Computed values

Within r²SCAN+U, PdCoSr$_2$O$_4$ (space group Pm) is found to have a calculated band gap of 0.7 eV.

CdHg2ZnTe4 (space group I-4) was studied in HSE06 hybrid DFT, where its calculated band gap equals 0.8 eV.

Within r²SCAN+U, CaFe2Si4O12 (space group C2) is found to have a calculated band gap of 3.0 eV.

sulvanite Cu3NbSe4 (space group P-43m) (on the r2SCAN structure) was studied in HSE06 with spin-orbit coupling, where its calculated band gap equals 2.2 eV. When it is measured, the band gap is 2.14 eV (powder, optical absorption).

Within PBEsol+U, Cu$_2$Cs$_2$Cl$_2$IBr (space group Amm2) (+3% axial strain in the [001] direction) is found to have a calculated band gap of 2.4 eV.

Sc$_3$YO$_6$ (space group P2$_1$/m) was studied in G0W0 with spin-orbit coupling, where its calculated band gap equals 4.9 eV.

Within GGA-PBEsol, Sn$_2$In$_4$Ag$_2$Au$_3$Cu (space group C2) is found to have a calculated band gap of 0.0 eV.

Pt2Co2GeSi3 (space group Pm) was studied in LAK, where its calculated band gap equals 0.0 eV.